Computed values

- Mg(HSeO₃)₂ in P2₁/c: DFT-r2SCAN frequency-pressure slope of the highest phonon mode -58.4 cm-1/GPa, Grueneisen coefficient of the highest-lying vibrational mode -0.82, lowest mode Grüneisen constant from 50 cm-1 upwards -0.96, B_0 42 GPa
- sodalite-type Ca₄Al₆O₁₃: DFT-r2SCAN frequency-pressure slope of the highest phonon mode 6.0 cm-1/GPa, Grueneisen coefficient of the highest-lying vibrational mode 0.70, lowest mode Grüneisen constant from 50 cm-1 upwards -9.9, B_0 101 GPa
- AuPS4 in P-1: r2SCAN+rVV10 frequency-pressure slope of the highest phonon mode 4.8 cm-1/GPa, Grueneisen coefficient of the highest-lying vibrational mode 0.07, lowest mode Grüneisen constant from 50 cm-1 upwards -0.6, B_0 8.9 GPa
- LiZnN in F-43m: DFT-r2SCAN frequency-pressure slope of the highest phonon mode 5.6 cm-1/GPa, Grueneisen coefficient of the highest-lying vibrational mode 1.49, lowest mode Grüneisen constant from 50 cm-1 upwards 1.49, B_0 129 GPa
- Sr₂Cu₂TeO₆Br₂ in P2₁/c: DFT-r2SCAN frequency-pressure slope of the highest phonon mode 6.4 cm-1/GPa, Grueneisen coefficient of the highest-lying vibrational mode 0.46, lowest mode Grüneisen constant from 50 cm-1 upwards 0.12, B_0 50 GPa
- SrAl₂Si₂ in P3̄m1: DFT-r2SCAN frequency-pressure slope of the highest phonon mode 6.9 cm-1/GPa, Grueneisen coefficient of the highest-lying vibrational mode 1.17, lowest mode Grüneisen constant from 50 cm-1 upwards 0.95, B_0 63 GPa [experiment: bulk modulus 64 GPa (alpha, trigonal CaAl2Si2-type, powder, 300 K, high-pressure synchrotron XRPD)]
- ZnInGaTe₂Se₂ in C2: r2SCAN+rVV10 frequency-pressure slope of the highest phonon mode 4.2 cm-1/GPa, Grueneisen coefficient of the highest-lying vibrational mode 0.67, lowest mode Grüneisen constant from 50 cm-1 upwards -0.1, B_0 38 GPa
- half-Heusler MgNiBi in F4̄3m: DFT-r2SCAN frequency-pressure slope of the highest phonon mode 5.6 cm-1/GPa, Grueneisen coefficient of the highest-lying vibrational mode 1.90, lowest mode Grüneisen constant from 50 cm-1 upwards 1.9, B_0 77 GPa
- Ca₂InN in Cmcm: DFT-r2SCAN frequency-pressure slope of the highest phonon mode 7.3 cm-1/GPa, Grueneisen coefficient of the highest-lying vibrational mode 0.72, lowest mode Grüneisen constant from 50 cm-1 upwards 0.13, B_0 47 GPa
- scheelite-type CaZnF₄: DFT-r2SCAN frequency-pressure slope of the highest phonon mode 3.9 cm-1/GPa, Grueneisen coefficient of the highest-lying vibrational mode 0.64, lowest mode Grüneisen constant from 50 cm-1 upwards -3.3, B_0 78 GPa
- Ca5SnSe6 in C2/m: r2SCAN+rVV10 frequency-pressure slope of the highest phonon mode 5.0 cm-1/GPa, Grueneisen coefficient of the highest-lying vibrational mode 1.13, lowest mode Grüneisen constant from 50 cm-1 upwards 0.0, B_0 54 GPa
- YAl in Cmcm: DFT-r2SCAN frequency-pressure slope of the highest phonon mode 6.7 cm-1/GPa, Grueneisen coefficient of the highest-lying vibrational mode 1.25, lowest mode Grüneisen constant from 50 cm-1 upwards 1.04, B_0 63 GPa
- La3Ni in Pnma: DFT-r2SCAN frequency-pressure slope of the highest phonon mode 4.5 cm-1/GPa, Grueneisen coefficient of the highest-lying vibrational mode 0.80, lowest mode Grüneisen constant from 50 cm-1 upwards -1.1, B_0 23 GPa
- Ba₂CuSi₂O₇ in P4̄2₁m: DFT-r2SCAN frequency-pressure slope of the highest phonon mode 6.2 cm-1/GPa, Grueneisen coefficient of the highest-lying vibrational mode 0.58, lowest mode Grüneisen constant from 50 cm-1 upwards -0.6, B_0 92 GPa
- HfZr₂C₃ in P3̄m1: DFT-r2SCAN frequency-pressure slope of the highest phonon mode 3.2 cm-1/GPa, Grueneisen coefficient of the highest-lying vibrational mode 1.13, lowest mode Grüneisen constant from 50 cm-1 upwards 1.13, B_0 235 GPa
- BiMg2O4 in Fd-3m: DFT-r2SCAN frequency-pressure slope of the highest phonon mode 6.4 cm-1/GPa, Grueneisen coefficient of the highest-lying vibrational mode 1.37, lowest mode Grüneisen constant from 50 cm-1 upwards -1.2, B_0 134 GPa